First-principles data

According to r²SCAN, YCuAl (P-62m) has an average Bader charge of Y of 1.58 e, an average Bader charge of Cu of -1.82 e and an average Bader charge of Al of 0.24 e.

At the HSE06+BSE level, NaHF2 (R-3m) shows a lowest direct exciton binding energy of 2.485 eV, a photon energy of the first optically allowed exciton resonance of 7.170 eV and a n at 589 nm including e–h interaction of 1.361. Experiment gives NaHF2 (R-3m) a refractive index of 1.26 (at 589 nm, middle principal value).

At the PET-MAD-S 1.6 (machine-learned potential) level, LaRhTl4Si2 (P4/mmm) (remark: doubtful: it relaxed to a cell whose proportions differ from the given one's by over 8%) shows a shear modulus (VRH average) of 19.21 GPa, an E$_{Hill}$ of 52.31 GPa, a C11 of 94.33 GPa, a C12 of 62.57 GPa, a C13 of 46.69 GPa and a C33 of 76.15 GPa.

According to HSE, Cr$_2$UO$_6$ (P-31m) has a calculated E$_g$ of 2.82 eV.

According to r2SCAN+rVV10, Tl$_3$Bi$_3$PaS$_8$ (R-3m) has a principal EFG component V$_{zz}$ at the Tl site of -6.98 ×10²¹ V/m², a thallium electric field gradient (EFG) asymmetry parameter of 0.62, a principal EFG component V$_{zz}$ at the Bi site of -8.04 ×10²¹ V/m², a bismuth electric field gradient (EFG) asymmetry parameter of 0.73, a Bi quadrupolar coupling magnitude of 82.0 MHz and a position of the highest-frequency peak in the bismuth NQR spectrum of 13.1 MHz.

At the r2SCAN with HSE06 band edges level, Ga on Zn's site in AgZnGaS3 (Cm) (in the growth that favours it most) shows a defect formation energy at mid-gap of 0.31 eV.

According to HSE, AgMg$_2$AlSe$_4$ (Pmn2$_1$) has a calculated E$_g$^dir of 3.00 eV, a density ρ of 4.04 g cm⁻³ and a decomposition energy ΔE$_d$ (compound minus competing phases) of -3 meV/atom.

At the r²SCAN level, the (10-10) surface of AlGeO3 (P-31m) (ending in AlO2 over Ge2O2) shows a surface relaxation Δz of the outer Al atoms (relative to the slab center, outward positive) of -0.22 Å and a surface relaxation Δz of the outer O atoms (relative to the slab center, outward positive) of 0.06 Å.

At the HSE level, LiYb(CN2)2 (Pbcn) shows a calculated E$_g$ of 2.97 eV.

At the r2SCAN+rVV10 level, Bi(0001) on a BaO(110) substrate shows a metal–substrate distance of 2.35 Å.

According to r²SCAN, scheelite-type europium vanadate has an incompressibility of 138 GPa. Experimentally, EuVO4 (I41/a) has a bulk modulus of 135 GPa (powder, high-pressure XRD in methanol-ethanol-water).

According to rev-vdW-DF2, the Ca$_2$AlTaO$_6$(0 1 0) surface (P2$_1$/c) (8.1 Å thin film) has a surface ionization energy of 6.12 eV.

At the GGA-PBEsol level, substitutional Se on the Mg site ($\mathrm{Se_{Mg}}$) in MgVO$_3$ (Cmcm) (1 out of 8) (remark: doubtful) shows a calculated maximum gap around the Fermi energy of 0.542 eV.

According to r²SCAN, Bi$_6$HfO$_8$(PO$_4$)$_2$ (C2) has an elastic stiffness constant C$_{46}$ of 1.8 GPa.

According to r²SCAN, TiMnCoRh (F-43m) has a local magnetic moment on Ti of -0.39 μB, a local magnetic moment on Mn of 3.73 μB, a local magnetic moment on Co of 1.49 μB and a local magnetic moment on Rh of 0.49 μB.

According to HSE, the YIrF$_7$(1 0 0) surface (P2$_1$/c) (outermost layer F, subsurface F, from the bulk band edges) has a surface ionization energy of 9.21 eV.

At the LDA level, BeCu2I4 (I-42m) shows a lowest zone-centre optic mode frequency (negative when imaginary) of 55.22 1/cm.

According to PBEsol+D3(BJ), KAlSeTe (I212121) (+2.4% uniaxial strain along [010]) (remark: doubtful: it relaxed to a cell whose proportions differ from the given one's by over 8%) has an average volume per atom of 29.7 A^3/atom.

At the r2SCAN+rVV10 level, Ta$_2$WS$_6$ (C2/m) shows an ε″ (interband, 3 eV) of 4.4 and an ε″ (interband, 5 eV) of 8.1.

At the PET-OMAD-S (machine-learned potential) level, WTaAl$_2$ (Cmmm) shows a lowest zone-centre optic mode frequency (negative when imaginary) of 34.58 1/cm.

At the PBEsol+DMFT level, MoFeIrSi (R3m) shows a largest persistent d-electron local moment in the paramagnet of 2.129 μB and a largest instantaneous d-shell magnetic moment of 2.482 μB.

According to r2SCAN+U, LiTlCuF$_6$ (C2/c) has a formation energy from the elements of -2.24 eV atom⁻¹.

At the r²SCAN level, substitutional Ni on the Ir site (NiIr) in LaTa$_2$Ir$_2$ (I4/mmm) (Ni doping level: 25%) shows an a of 4.443 Å, a unit cell dimension c of 10.56 Å, a mean distance between the dopant and its 5 nearest neighbours of 2.570 Å and a ΔV$_{atom}$/V$_{atom}$ of -2.022 %.

At the r2SCAN+SOC level, substitutional Mg on the Ti site (MgTi) in TiW$_7$ (Im-3m) (1 out of 4) (remark: doubtful: it includes the strain energy of another functional's geometry) shows an energy of substitution of 2.68 eV.